Calculated properties

Calculations on HgIn4Sb4S (space group R3m) (+2% uniaxial strain along [1-100]) with hybrid DFT (HSE06) yield a cell volume per atom of 33.8 A^3/atom.
With DFT (r2SCAN), we obtain for ordered Ba₀.₅Ca₀.₅F (space group R3̄m, #166) a cell volume per atom of 26.3 A^3/atom.
Calculations on CePd₂In (space group Fm3̄m, #225) with optPBE-vdW yield a cell volume per atom of 21.0 A^3/atom. In the lab, CePd2In (P63/mmc) shows a volume of 21.32 Å³/atom (diffraction).
Calculations on MnAl₅ (space group P6₃22, #182) with DFT (r2SCAN) yield a cell volume per atom of 14.9 A^3/atom.
Calculations on TlAg₂InTe₄ (space group I4̄, #82) with r2SCAN+rVV10 yield a cell volume per atom of 34.0 A^3/atom.
Calculations on TlAs (space group P1̄, #2) with r2SCAN+rVV10 yield a cell volume per atom of 27.3 A^3/atom.
With r2SCAN-L, we obtain for fluorite calcium fluoride a cell volume per atom of 13.4 A^3/atom. As measured, CaF2 (Fm-3m) has a volume of 13.59 Å³/atom (298 K, diffraction).
With DFT (r2SCAN), we obtain for Y8MnIn3 (space group P63mc) a cell volume per atom of 28.2 A^3/atom.
Calculations on LaRh₂Sn (space group R3̄m, #166) with DFT (r2SCAN) yield a cell volume per atom of 21.6 A^3/atom.
Calculations on SrCdSSe (space group R3m) with PET-OMat-S+D3(BJ) (machine-learned potential) yield a cell volume per atom of 24.7 A^3/atom.
Calculations on Sn5Te4 (space group P4/nmm) with r2SCAN+rVV10 yield a cell volume per atom of 31.2 A^3/atom.
With HSE06+D3, we obtain for zinc tin nitride (space group P3m1, #156) a cell volume per atom of 11.8 A^3/atom.